Calculated properties

formula  space group  case  theory  remark  result  measured
Sb₂SeTe₂  -  atomically thin sheet, parallel-stacked bilayer, Se on top of Sb  hybrid DFT (HSE06)  -  theoretical band gap 0.62 eV  -
perovskite MgKF₃  -  -  HSE06@PBE  -  theoretical smallest direct gap 9.834 eV  -
ScHgAsI₂  P3m1, no. 156  -  r2SCAN+rVV10  -  density-of-states mass of the electrons 2.20 mₑ; electron mass in the lightest direction 0.68 mₑ; electron mass in the heaviest direction 1.84 mₑ; electrons' distance to the next band at their edge 1.38 eV; density-of-states mass of the holes 2.59 mₑ; hole mass in the lightest direction 0.96 mₑ  -
FeK₃O₃  C2/m, no. 12  -  DFT (r2SCAN)  -  density 2.96 g/cm³; energy above competing phases 11 meV/atom; cohesive energy 3.87 eV/atom  -
HfBeSi  P63/mmc  -  r2SCAN+rVV10  -  net moment 0.00 μB per atom  -
CuAgS  Cmme, no. 67  -  hybrid DFT (HSE06)  -  theoretical least direct gap 1.84 eV  CuAgS (room-temperature orthorhombic (beta), Cmc21): band gap 0.9 eV (optical diffuse reflectance)
K2Sn2O3  I213  -  r2SCAN, averaged at 300 K  -  mean hole mass 0.27 mₑ  -
VTi₂C₃  I4/mmm, no. 139  -  DFT (r2SCAN)  doubtful: it includes the strain energy of another functional's geometry  energy of formation -0.86 eV per atom  -